DFT results

According to DFT-r2SCAN, NbON in C2/m has an elastic constant C46 of -3.8 GPa.
At the AM05+U level, TiO in P-62m (-2.4% biaxial strain in the (10-10) plane, other dimensions held) shows a density of states within about 0.2 eV of the Fermi energy of 0.105 states/eV per atom, a strain energy per atom of 22.32 meV/atom and a mean in-plane normal stress in the tension-positive convention of -14.21 GPa.
According to DFT-r2SCAN, BaPdIn2Ge in I4mm has a plasma frequency ωp of 4.90 eV, a vF,rms of 7.66 ×10⁵ m/s, a bulk resistivity × electron mean free path of 16.0 ×10⁻¹⁶ Ω m², a smallest principal plasma frequency of 4.40 eV, a maximum Drude plasma frequency of 5.13 eV and a ρλ along the most favorable axis of 14.5 ×10⁻¹⁶ Ω m².
According to DFT-PBEsol, CsZnI3 in C2/m has a computed minimum direct energy gap of 3.000 eV.
At the HSE06 + spin-orbit coupling level, electrons in KAgF4 in I4/mcm (remark: The electrons are so heavy that they may hop rather than move in bands, which the calculation assumes) shows a Seebeck coefficient at 600 K and a carrier concentration of 1e+18 cm⁻³ of -810 uV/K, a Seebeck coefficient at 600 K and a carrier concentration of 1e+19 cm⁻³ of -612 uV/K, a Seebeck coefficient at 600 K and a carrier concentration of 1e+20 cm⁻³ of -414 uV/K and a Seebeck coefficient at 600 K and a carrier concentration of 1e+21 cm⁻³ of -215 uV/K.
According to DFT-r2SCAN, Y5ZrAg4 in P4/mmm has a mean net atomic charge of Y from Bader analysis of 1.46 e, a mean net atomic charge of Zr from Bader analysis of -0.98 e and a mean net atomic charge of Ag from Bader analysis of -1.58 e.
At the r2SCAN+rVV10 level, ErAgTe2 in P-421m shows an electric field gradient Vzz at Ag of 4.43 ×10²¹ V/m², an Ag quadrupolar asymmetry parameter ηQ of 0.00, an electric field gradient Vzz at Te of 11.8 ×10²¹ V/m² and a Te quadrupolar asymmetry parameter ηQ of 0.92.
According to DFT-r2SCAN, K2Ce(PO4)2 in I41/amd has a bulk modulus B of 74 GPa. Measurements on K2Ce(PO4)2 (monoclinic, P21/c) find a bulk modulus of 52 GPa (high-pressure powder XRD).
At the DFT-r2SCAN level, ordered Zr0.8Ti0.2N in I4/m shows an interband ε2 at 0.5 eV of 29, an interband ε2 at 0.75 eV of 11, an interband ε2 at 1 eV of 6.0, an interband ε2 at 1.25 eV of 3.4, an interband ε2 at 1.5 eV of 2.8 and an interband ε2 at 2 eV of 1.9.
At the r2SCAN+U level, Mg2Ti4O9 in P-3c1 shows a VB effective density of states at 300 K of 2.6e+20 cm^-3 and an energy separation to the next valence band of the same spin of 0.00 eV.
At the DFT-r2SCAN level, Dy3SnC in Pm-3m shows a temperature coefficient of resistivity at 300 K of 0.37 % per K, a specific electrical resistance at 77 K of 6.1 micro-ohm cm, a ρ_wire (8 nm, 300 K, best of three axes) of 67 micro-ohm cm, a 300 K current-weighted mean free path of conduction electrons of 6.9 nm, a Drude relaxation time at 300 K of 14 fs and a Wiedemann–Franz estimate of κe at T = 300 K of 22 W/(m K).
At the DFT-r2SCAN level, Cs2CoMnSe4 in C2/c (remark: With all its spins parallel, the crystal lies 237 meV per spin above this order in r2SCAN+rVV10, which is far less than in the model. So its spins don't follow the model, and none of these values can be relied on) shows a paramagnetic Curie–Weiss temperature of -2390 K.
At the r2SCAN with HSE06 band edges level, a Sr vacancy (V(Sr)) in Sr2SnO4 in Cmce shows an E_ZPL (electron capture, initial charge -1) of 3.00 eV, a reorganization energy for electron capture by the q = -1 defect of 1.10 eV, an average phonon energy ⟨ħω⟩ for electron trapping at a defect of charge -1 of 44 meV, a HR factor S, lower limit (e⁻ capture, charge state -1) of 25.1, a classical CC-diagram barrier to nonradiative electron trapping by a defect of charge -1 of 0.82 eV and a peak emission energy Eem for electron capture at charge -1 (if radiative) of 1.90 eV.
At the DFT-r2SCAN level, Cr2NiRh6 in Fmmm shows a number of 3d electrons per chromium atom in filled states of 4.9, a normalized first moment of the occupied Cr 3d projected density of states about EF of -2.42 eV, a number of 3d electrons per nickel atom in filled states of 8.7, a normalized first moment of the occupied Ni 3d projected density of states about EF of -2.21 eV, a number of 4d electrons per rhodium atom in filled states of 8.2 and a normalized first moment of the occupied Rh 4d projected density of states about EF of -3.01 eV.
At the r2SCAN with HSE06 band edges level, a Gd atom occupying a Mg lattice site (Gd(Mg)) in wolframite-type MgMoO4 (remark: further charges may be stable) shows a FWHM at 300 K of the luminescence from hole capture by a centre of charge 0 of 0.60 eV.
At the r2SCAN+rVV10 level, Ca2PbAlF9 in P-1 shows an average volume of calcium atoms by Bader partitioning of 11.1 Å³, an average volume of lead atoms by Bader partitioning of 21.1 Å³, an average volume of aluminum atoms by Bader partitioning of 3.0 Å³ and an average volume of fluorine atoms by Bader partitioning of 13.6 Å³.
According to r2SCAN+rVV10, R-3c Ni3C(01-12) on P42/mnm SnO2(100) has a closest atomic contact across the interface of 1.88 Å and an interfacial dipole shift of -1.75 eV.
According to DFT-r2SCAN, PbCuF4 in I4/mcm has a hull distance of 2 meV/atom, an E_coh of 3.91 eV per atom, a ρ_calc of 6.53 g/cm3 and a formation energy per atom including spin-orbit coupling of -2.141 eV per atom.
According to r2SCAN+rVV10, ZnIn2Se2S2 in P1 (at 300 K) has a phonon frequency below which 50% of the heat is carried for a grain size of 100 nm of 43 cm⁻¹ and a phonon frequency below which 90% of the heat is carried for a grain size of 100 nm of 75 cm⁻¹.
At the DFT-r2SCAN level, LaYAgAl in F-43m shows a computed band gap of 0.0 eV.
At the DFT-r2SCAN level, CsLiSO3·2H2O in Cm shows a shear modulus of 10.0 GPa, a Young's modulus (Y) of 26.6 GPa, a ν of 0.33, a ρ_calc of 2.79 g/cm3, a bulk modulus of 26.0 GPa and a universal elastic anisotropy (AU) of 1.7.
At the DFT-r2SCAN level, La2B4O9 in P-1 shows a valence-band separation Ev1 − Ev2 of 0.05 eV.
According to r2SCAN+rVV10, Ba6PtS5 in C2/m has a specific heat cv at 298 K of 0.245 J/(g K).
According to DFT-r2SCAN, Pt6Ga8Ge in R-3 has an unscreened Drude plasma energy of 4.61 eV, a minimum unscreened plasma energy over polarizations of 3.18 eV, a lowest plasmon energy of 15.15 eV, a solar-weighted absorptance of an optically thick sample of 42 %, a visible transmittance T_vis at a film thickness of 10 nm of 18 % and a spectral width of the indefinite-permittivity range of 0.00 eV.